First-principles data

Q: What does r2SCAN+U give for CuO8P2Sn in P2_1/m?
A: The largest on-site spin moment (sphere-integrated) is 0.75 μB.

Q: What does DFT (r2SCAN) give for Ag3Cl2F6Pb in C2/m?
A: The largest on-site spin moment (sphere-integrated) is 0.22 μB.

Task: estimate the DFT (r2SCAN) result for Fe2Pt5Ga in Pbam.
Answer: largest on-site spin moment (sphere-integrated) 3.47 μB and energy difference E_non-AM − E_AM between the most stable non-altermagnetic and altermagnetic orders -31 meV per magnetic atom

Task: estimate the DFT (r2SCAN) result for breathing pyrochlore Cr4CuGaS8.
Answer: largest on-site spin moment (sphere-integrated) 2.73 μB and energy difference E_non-AM − E_AM between the most stable non-altermagnetic and altermagnetic orders -23 meV per magnetic atom
In experiments on it, the ordered moment is 2.47 μB (for Cr, 2 K, powder neutron diffraction).

Q: What does r2SCAN+U give for NiGaBO4 in Cmcm?
A: The largest on-site spin moment (sphere-integrated) is 1.71 μB and the energy difference E_non-AM − E_AM between the most stable non-altermagnetic and altermagnetic orders is -5.3 meV per magnetic atom.

Task: estimate the r2SCAN+U result for nickel palladium oxide (Ni6PdO8) in Fm-3m.
Answer: largest on-site spin moment (sphere-integrated) 1.67 μB and energy difference E_non-AM − E_AM between the most stable non-altermagnetic and altermagnetic orders -74 meV per magnetic atom

Task: estimate the r2SCAN+U result for AlWO4 in P21/c.
Answer: largest on-site spin moment (sphere-integrated) 0.47 μB and energy difference E_non-AM − E_AM between the most stable non-altermagnetic and altermagnetic orders -2.1 meV per magnetic atom

Task: estimate the DFT (r2SCAN) result for Cr2Pd9Pt in P4/mmm.
Answer: largest on-site spin moment (sphere-integrated) 3.31 μB

Q: What does r2SCAN+U give for Mg14NiVO16 in P4/mmm?
A: The largest on-site spin moment (sphere-integrated) is 2.19 μB.

Q: What does DFT (r2SCAN) give for chromium ruthenium selenide (Cr2RuSe4) in P-1?
A: The largest on-site spin moment (sphere-integrated) is 2.43 μB.

Q: What does r2SCAN+rVV10 give for K2Sc2USe6 in C2/m?
A: The largest on-site spin moment (sphere-integrated) is 1.98 μB.

Q: What does DFT (r2SCAN) give for Ba2BiAmO6 in C2/m?
A: The largest on-site spin moment (sphere-integrated) is 4.21 μB.

Task: estimate the r2SCAN+U result for iron zirconium fluoride (FeZrF6) in P-1.
Answer: largest on-site spin moment (sphere-integrated) 3.48 μB

Q: What does DFT (r2SCAN) give for C14 Mn2Ta?
A: The largest on-site spin moment (sphere-integrated) is 2.76 μB and the energy difference E_non-AM − E_AM between the most stable non-altermagnetic and altermagnetic orders is -76 meV per magnetic atom.

Task: estimate the DFT (r2SCAN) result for UV2Al20 intermetallic in Fd-3m.
Answer: largest on-site spin moment (sphere-integrated) 2.24 μB

Task: estimate the DFT (r2SCAN) result for NiTi4S8 in C2/m.
Answer: largest on-site spin moment (sphere-integrated) 0.97 μB

Task: estimate the r2SCAN+rVV10 result for Fr2AgCmBr6 in Fm-3m.
Answer: largest on-site spin moment (sphere-integrated) 6.72 μB